Simulation summary

Formula & Symmetry & Case & observed & Functional & Remark & Result \\
\hline
wurtzite magnesium telluride & No. 186 & - & volume = 33.00 Å³/atom (diffraction) & BLYP & - & volume per atom 36.3 Å³ per atom \\
La2PdGa3 & No. 69 & - & - & DFT (r2SCAN) & - & lateral contraction ratio ν 0.37; density 6.99 g/cm³; hydrostatic bulk modulus 64.4 GPa \\
Zn2AlTaN4 & Pc & - & - & hybrid DFT (HSE06) & - & computed band gap Eg 4.09 eV \\
SrCaMgSbAs & No. 36 & for T = 600 K & - & r2SCAN+rVV10 & - & phonon thermal conductivity 1.2 W/(m·K); isotopically pure lattice thermal conductivity 1.2 W/(m·K); κL at 100 nm grain size 0.94 W/(m·K); lattice component of thermal diffusivity 0.80 mm²/s; heat capacity at constant volume (Cv) 1.44 MJ/(m³ K); heat-capacity-weighted anharmonic phonon linewidth as a percentage of frequency 3.4 \\
PbAcO2Cl & I4mm & - & - & r2SCAN+rVV10 & - & volume per atom 21.4 Å³ per atom \\
CePd2Zn9 & No. 141 & neutral zinc monovacancy, Zn-rich chemical potentials & - & DFT (r2SCAN) & - & defect formation energy 1.25 eV \\
Sc2WB6 & No. 191 & (11-21) face & - & DFT (r2SCAN) & - & work function φ 4.22 eV \\
Rb2CuAgZn2S4 & No. 12 & - & - & HLE16 & - & CBM effective mass 0.47 m_0 \\
Co5SbO8 & No. 15 & - & - & r2SCAN+U & - & principal EFG component Vzz at the Sb site -2.27 ×10²¹ V/m²; Sb quadrupolar asymmetry parameter ηQ 0.98; Sb NQCC (absolute value) 29.8 MHz; highest-frequency Sb NQR line 7.92 MHz \\
MnCu2Ag2ZnAl2 & No. 123 & m/n superlattice, m = 2, n = 2 & - & PBEsol+DMFT & - & maximum PM-phase persistent d-shell moment 3.357 μ_B; max. instantaneous d moment 3.519 μ_B \\
TlHg2PaCl6 & Fm-3m & - & - & r2SCAN+rVV10 & - & electron DOS effective mass 30 m_0; effective density of states in the conduction band at 300 K 4e+21 per cm³; energy separation to the next conduction band 0.28 eV; hole effective mass 3.7 m_0; valence band DOS mass 10 m_0; Nv at 300 K 8.2e+20 per cm³ \\
GaNbO4 (gallium niobate) & No. 12 & niobium-site gadolinium & - & r2SCAN with HSE06 band edges & 4f levels left out & charge-state transition level (1-/2-) referenced to the VBM 2.62 eV; charge-state transition level (1-/2-) under the CBM 2.50 eV \\